Simulation summary

| crystal | symmetry | system | lab value | functional | result |
|---|---|---|---|---|---|
| BiMg2VO6 | Pnma | - | - | PBE+U | unit cell dimension a 12.451 Å; length of lattice vector b 5.511 Å; cell length c 7.998 Å |
| Zr$_2$Sc$_8$CdMg | I4/mmm | -0.8% equibiaxial strain in (110) | - | r²SCAN | unit cell dimension a 4.573 Å; cell length c 26.94 Å; calculated density 4.002 g/cm³; mean NN distance 3.151 Å; shortest Mg–neighbor distance in the first coordination shell 3.115 Å; distance from Mg to its farthest first-shell neighbor 3.255 Å |
| 2H-tungsten diselenide | - | +1.5% equibiaxial strain in (0001) | unstrained WSe2 (P63/mmc): a = 3.28 Å, density 9.32 g/cm³ | r2SCAN+rVV10 | unit cell dimension a 3.349 Å; cell length c 13.06 Å; calculated density 8.945 g/cm³; mean NN distance 2.541 Å; shortest Se–neighbor distance in the first coordination shell 2.541 Å; distance from Se to its farthest first-shell neighbor 2.541 Å |
| MgTiPt6 | P4/mmm | - | - | r²SCAN | unit cell dimension a 3.924 Å; cell length c 7.824 Å |
| CoRuZrHf | F$\bar{4}$3m | - | - | r²SCAN | unit cell dimension a 6.448 Å; calculated density 10.65 g/cm³; mean NN distance 2.792 Å |
| ZrHfO | P3m1 | - | - | r²SCAN | unit cell dimension a 3.238 Å; cell length c 5.182 Å; calculated density 10.08 g/cm³; mean NN distance 2.308 Å; shortest Zr–neighbor distance in the first coordination shell 2.336 Å; distance from Zr to its farthest first-shell neighbor 2.336 Å |
| Zn$_2$SnCdTe$_4$ | C2/m | - | - | r²SCAN | unit cell dimension a 14.07 Å; length of lattice vector b 4.217 Å; cell length c 7.263 Å; calculated density 6.826 g/cm³; mean NN distance 2.919 Å; cell angle beta (conventional cell) 100.0 degrees |
| Al$_9$CuAg$_2$ | P$\bar{3}$m1 | - | - | r²SCAN | unit cell dimension a 5.704 Å; cell length c 6.772 Å; calculated density 4.544 g/cm³; mean NN distance 2.757 Å |
| Al$_2$CuAu$_6$ | C2/m | +3.6% equibiaxial strain in (001) | - | r²SCAN | unit cell dimension a 10.60 Å; length of lattice vector b 4.892 Å; mean NN distance 2.613 Å; shortest Al–neighbor distance in the first coordination shell 2.568 Å |
| ilmenite-type NiMnO$_3$ | - | -1% equibiaxial strain in (0001) | unstrained NiMnO3 (ilmenite, R-3): a = 4.905 Å (298 K) | HSE | unit cell dimension a 4.835 Å; cell length c 13.73 Å; calculated density 5.793 g/cm³; mean NN distance 1.887 Å; shortest Mn–neighbor distance in the first coordination shell 1.862 Å; distance from Mn to its farthest first-shell neighbor 1.899 Å |
| C$_4$H$_8$I$_4$Sn | P$\bar{4}$2$_1$c | pressure: 4.5 GPa | C4H8I4Sn (P-421c) at ambient pressure: a = 9.402, c = 7.405 Å (298 K, diffraction) | r2SCAN+D3(BJ) | unit cell dimension a 8.705 Å; cell length c 6.828 Å; calculated density 4.381 g/cm³; mean NN distance 1.390 Å; shortest H–neighbor distance in the first coordination shell 1.083 Å; distance from H to its farthest first-shell neighbor 1.083 Å |
| Sc2PN | P4/mmm | at 1.5 GPa | - | r²SCAN | unit cell dimension a 3.483 Å; cell length c 4.971 Å; calculated density 3.715 g/cm³; mean NN distance 2.463 Å; shortest N–neighbor distance in the first coordination shell 2.463 Å; distance from N to its farthest first-shell neighbor 2.485 Å |